orthorhombic germanium(IV) sulfide (GeS2) / r2SCAN+rVV10 / phonon entropy at 50 K: 12.0 J/(mol K) / phonon entropy at 100 K: 31.2 J/(mol K) / phonon entropy at 200 K: 63.6 J/(mol K) / phonon entropy at 298 K: 88.2 J/(mol K) / phonon entropy at 600 K: 136.8 J/(mol K) / phonon entropy at 1000 K: 174.3 J/(mol K) [measured: standard entropy 87.4 J/(mol K) (orthorhombic, 298 K)]
HfMoN2 (space group P-6m2, hexagonal) / PBEsol+DMFT / electronic specific-heat coefficient γ: 4.928 mJ/(mol K²)
L21 Fe2GaTa / PBEsol+DMFT / electronic specific-heat coefficient γ: 0.800 mJ/(mol K²)
AuSi2Sr3 (space group Pnma, orthorhombic) / DFT (r2SCAN) / formation energy relative to the convex hull: 98 meV atom⁻¹ / E_coh per atom: 3.57 eV per atom / DOS at the Fermi level: 0.51 per eV per atom / unrenormalised electronic heat capacity coefficient: 7.20 mJ/(mol K²) / crystal density: 4.82 g/cc / E_form (SOC): -0.552 eV per atom
Ag2Al2Zn3 (space group C2/m, monoclinic) / DFT (r2SCAN) / formation energy relative to the convex hull: 68 meV atom⁻¹ / E_coh per atom: 2.45 eV per atom / DOS at the Fermi level: 0.30 per eV per atom / unrenormalised electronic heat capacity coefficient: 4.97 mJ/(mol K²) / crystal density: 6.94 g/cc
delafossite CoO2Pd / PBEsol+DMFT / electronic specific-heat coefficient γ: 1.432 mJ/(mol K²) [measured: Sommerfeld coefficient 1.28 mJ/(mol K²)]
Ni4Y3Zn2 (space group Amm2, orthorhombic), element: Zn / PBEsol, harmonic, at constant volume / vibrational heat capacity at 298 K from PBEsol harmonic phonon calculations: 216.0 J/(mol K)
HfLaMnO5 (space group P31m, trigonal) / PET-OMat, harmonic, on a structure that the potential relaxed and DFT didn't / ω_upper/ω_lower of the lowest phonon gap (MLIP, 1 if none): 1.03 / zero-point energy from a machine-learned potential: 59.5 meV atom⁻¹ / vibrational entropy at 298 K from a machine-learning potential: 171.2 J/(mol K)
Pt9VY2 (space group P4/mmm, tetragonal) / DFT (r2SCAN) / formation energy relative to the convex hull: 12 meV atom⁻¹ / E_coh per atom: 6.20 eV per atom / DOS at the Fermi level: 0.66 per eV per atom / unrenormalised electronic heat capacity coefficient: 18.8 mJ/(mol K²) / crystal density: 16.77 g/cc / E_form (SOC): -0.833 eV per atom
Pt2Sc5 (space group Ibam, orthorhombic) / DFT (r2SCAN) / formation energy relative to the convex hull: 25 meV atom⁻¹ / E_coh per atom: 5.37 eV per atom / DOS at the Fermi level: 0.93 per eV per atom / unrenormalised electronic heat capacity coefficient: 15.40 mJ/(mol K²) / crystal density: 7.12 g/cc / E_form (SOC): -0.876 eV per atom
Hg4CdSe5 (space group I-4m2) / r2SCAN+rVV10 / formation energy relative to the convex hull: 22 meV atom⁻¹ / E_coh per atom: 2.11 eV per atom / DOS at the Fermi level: 0.004 per eV per atom / unrenormalised electronic heat capacity coefficient: 0.1 mJ/(mol K²) / crystal density: 7.53 g/cc / E_form (SOC): -0.337 eV per atom
AgBa3Sr (space group Cm, monoclinic) / DFT (r2SCAN) / formation energy relative to the convex hull: 16 meV atom⁻¹ / E_coh per atom: 2.26 eV per atom / DOS at the Fermi level: 0.72 per eV per atom / unrenormalised electronic heat capacity coefficient: 8.50 mJ/(mol K²) / crystal density: 3.95 g/cc
Nb12IrSn3 (space group Pmmm) / DFT (r2SCAN) / formation energy relative to the convex hull: 10 meV atom⁻¹ / E_coh per atom: 6.16 eV per atom / DOS at the Fermi level: 0.84 per eV per atom / unrenormalised electronic heat capacity coefficient: 31.5 mJ/(mol K²) / crystal density: 9.48 g/cc / E_form (SOC): -0.286 eV per atom
Cr2S2Se2Zn (space group F-43m, cubic) / DFT (r2SCAN) / phonon entropy at 50 K: 14.0 J/(mol K) / phonon entropy at 100 K: 54.6 J/(mol K) / phonon entropy at 200 K: 135.8 J/(mol K) / phonon entropy at 298 K: 196.0 J/(mol K) / phonon entropy at 600 K: 311.5 J/(mol K) / phonon entropy at 1000 K: 399.7 J/(mol K)
C14 Laves phase ScTc2 (space group P63/mmc, hexagonal) / r2SCAN, harmonic / upper bound over lower bound of the lowest forbidden phonon frequency range (DFT-r2SCAN, 1 if there is none): 1 / vibrational zero-point energy at the r²SCAN level: 31.8 meV atom⁻¹ / vibrational contribution to the entropy at 298 K using the r²SCAN functional: 97.2 J/(mol K)
Bi3Tb4 (space group I-43d, cubic) / PBEsol, quasi-harmonic to first order, at constant pressure, with the electrons' part, if any / Cp at 300 K (PBEsol): 180.6 J/(mol K)
Ni2Y4Zn3 (space group Cmmm, orthorhombic), double counting: fixed, bands: r2scan, kelvin: 600 / r2SCAN+DMFT at 600 K with a fixed double counting / magnetic-ion share of the DMFT DOS at the gap edge where that share is smaller (0 if gapless or if a wide band sets the gap): 0.00 % / electronic heat capacity coefficient by DMFT: 14.58 mJ/(mol K²)
Zn-substituted Cu3Al (1 of 6 Al sites) / DFT (r2SCAN) / volume change vs. the unreacted elements: -3.81 % / heat of formation (ΔH_form): -0.180 eV/atom / energy above the convex hull of competing phases: -0.0029 eV/atom
Cu6La2P5 (space group I4/mmm, tetragonal) / DFT (r2SCAN) / formation energy relative to the convex hull: 10 meV atom⁻¹ / E_coh per atom: 4.37 eV per atom / DOS at the Fermi level: 0.36 per eV per atom / unrenormalised electronic heat capacity coefficient: 10.9 mJ/(mol K²) / crystal density: 6.39 g/cc
La6PtTe5 (space group C2/m) / r2SCAN+rVV10 / formation energy relative to the convex hull: 0.0 meV atom⁻¹ / E_coh per atom: 5.41 eV per atom / DOS at the Fermi level: 0.47 per eV per atom / unrenormalised electronic heat capacity coefficient: 13.3 mJ/(mol K²) / crystal density: 6.98 g/cc / E_form (SOC): -1.738 eV per atom
CoCu3Pt2 (space group Pmmm, orthorhombic) / PBEsol+DMFT / electronic specific-heat coefficient γ: 45.540 mJ/(mol K²)
Pd4Sn4Sr3 (space group Immm, orthorhombic) / DFT (r2SCAN) / formation energy relative to the convex hull: 27 meV atom⁻¹ / E_coh per atom: 3.92 eV per atom / DOS at the Fermi level: 0.46 per eV per atom / unrenormalised electronic heat capacity coefficient: 11.9 mJ/(mol K²) / crystal density: 6.78 g/cc / E_form (SOC): -0.751 eV per atom
BaO6SiTe (space group P312, trigonal) / DFT (r2SCAN) / Cv(50 K): 26.1 J/(mol K) / Cv(100 K): 58.5 J/(mol K) / Cv(200 K): 116.1 J/(mol K) / Cv(298 K): 155.7 J/(mol K) / Cv(600 K): 201.6 J/(mol K) / Cv(1000 K): 216.0 J/(mol K)
LaNiSi (space group I41md, tetragonal) / DFT (r2SCAN) / formation energy relative to the convex hull: 26 meV atom⁻¹ / E_coh per atom: 5.15 eV per atom / DOS at the Fermi level: 0.81 per eV per atom / unrenormalised electronic heat capacity coefficient: 5.70 mJ/(mol K²) / crystal density: 6.11 g/cc [measured: Sommerfeld coefficient 8.88 mJ/(mol K²) (from the normal-state heat capacity, on a polycrystal)]
Ag3I2Br2 (space group P-1) / r2SCAN+rVV10 / formation energy relative to the convex hull: 10 meV atom⁻¹ / E_coh per atom: 2.51 eV per atom / DOS at the Fermi level: 0.37 per eV per atom / unrenormalised electronic heat capacity coefficient: 6.02 mJ/(mol K²) / crystal density: 6.30 g/cc / E_form (SOC): -0.311 eV per atom
a-Ge27S23Se50 / r2SCAN+rVV10 (remark: a learned potential made the glass) / S_vib at T = 300 K: 4.47 k_B per atom / energy of zero-point motion: 33.1 meV atom⁻¹
Ga6NiRuSr2 (space group C2/m, monoclinic) / DFT (r2SCAN) / formation energy relative to the convex hull: 86 meV atom⁻¹ / E_coh per atom: 3.60 eV per atom / DOS at the Fermi level: 0.46 per eV per atom / unrenormalised electronic heat capacity coefficient: 10.8 mJ/(mol K²) / crystal density: 6.13 g/cc
Nb3Ta2Ti (space group R-3m, rhombohedral) / PBEsol+DMFT / electronic specific-heat coefficient γ: 15.768 mJ/(mol K²)
AgMn5Pd6 (space group Immm, orthorhombic) / DFT (r2SCAN) / formation energy relative to the convex hull: 2 meV atom⁻¹ / E_coh per atom: 4.12 eV per atom / DOS at the Fermi level: 0.18 per eV per atom / unrenormalised electronic heat capacity coefficient: 5.0 mJ/(mol K²) / crystal density: 9.44 g/cc
Bi2Ca4O9 (space group P-3c1, trigonal) / DFT (r2SCAN) / mean atomic volume Vat (T = 300 K): 14.62 Å3/atom / theoretical density at a temperature of 300 K: 5.47 g/cc / static bulk modulus: 109 GPa / bulk modulus of elasticity at 0 K: 106 GPa / bulk modulus of elasticity at 300 K: 104 GPa / heat capacity Cp at 300 K: 308 J/(mol K)
BaCaIr2Si2 (space group P4mm, tetragonal) / r2SCAN+rVV10 / formation energy relative to the convex hull: 30 meV atom⁻¹ / E_coh per atom: 5.69 eV per atom / DOS at the Fermi level: 0.46 per eV per atom / unrenormalised electronic heat capacity coefficient: 6.54 mJ/(mol K²) / crystal density: 7.28 g/cc / E_form (SOC): -0.798 eV per atom
Ti3Sn (space group Pm-3m) / PBEsol+DMFT / electronic specific-heat coefficient γ: 18.464 mJ/(mol K²)